formula  symmetry  system  functional  formation energy from the elements [eV atom⁻¹]  expt.
strontium silver gold phosphide Sr2AgAuP2  #51  -  r²SCAN+rVV10  -1.0  -
Sr2BiGaO6  P21/c  -  r²SCAN  -2.2  -
magnesium gallium fluoride MgGaF3  #160  -  r²SCAN  -2.9  -
calcium palladium hydride Ca4Pd3H9  #71  -  r²SCAN+rVV10  -0.6  -
Cd2V2O7  C2/m  -  r²SCAN  -2.2  -
sodium thallium barium telluride NaTlBa2Te4  #121  -  r²SCAN+rVV10  -1.3  -
Be3B3C3N  #194  -  r²SCAN  -0.1  -
copper tantalum telluride Cu3TaTe4  #215  -  HSE  -0.4  -
rubidium cobalt oxide RbCoO2  #64  -  r²SCAN  -1.4  -
titanium oxide TiO2  #164  -  r²SCAN  -3.2  TiO2 (rutile, P42/mnm): formation enthalpy -218 kcal/mol, or -3.15 eV/atom
Ti2COF  #156  -  r²SCAN+rVV10  -2.3  -
Ca2TlN  R-3m  -  DFT-LDA  -0.9  -
xenotime-type LuAsO4  -  -  GGA-PBE  -2.3  -
sodium iron fluoride NaFeF4  #2  -  GGA-PBE  -2.4  -
SnB2O3F2  #143  -  r²SCAN+rVV10  -2.5  -
cesium barium fluoride Cs2BaF4  #55  -  HSE  -3.2  -
Lu2AuO2F3  R-3m  -  r²SCAN  -3.3  -
KUO2(BO3)  #1  NSP calculation  r²SCAN+rVV10  -2.9  -
cesium cadmium selenide CsCd2Se3  #1  -  r²SCAN+rVV10  -0.8  -
Cu3Au-type TaIr3  -  -  DFT-LDA  -0.7  -
cobalt fluoride Co3F10  #2  -  r²SCAN+U  -2.0  -
TaCo3  R-3m  -  r²SCAN  -0.1  -
Li-Mg-In compound LiMg2In2  #63  -  GGA-PBEsol  -0.2  -
strontium aluminum silicide SrAl2Si2  #164  -  GGA-PBE  -0.3  -
lanthanum neodymium tantalum oxide LaNd2Ta3O12  #4  -  r²SCAN+rVV10  -3.5  -
Ca2InN  Cmcm  -  r²SCAN+rVV10  -0.9  -
Ba-Li compound BaLi5  #191  -  GGA-PBEsol  0.0  -
Na3SbS4  I-43m  -  r²SCAN+rVV10  -0.9  -
rubidium sodium beryllium oxide RbNaBe2O3  #33  -  r²SCAN+rVV10  -2.3  -
příbramite (CuSbSe2)  #62  -  r²SCAN+D4  -0.2  formation enthalpy -98.4 kJ/mol (at 298 K, by electromotive force measurements)
K8Nb8V6O39  P-3m1  -  r²SCAN+rVV10  -2.7  -
sodium rhenium nitride NaReN2  #166  -  r²SCAN  -0.2  -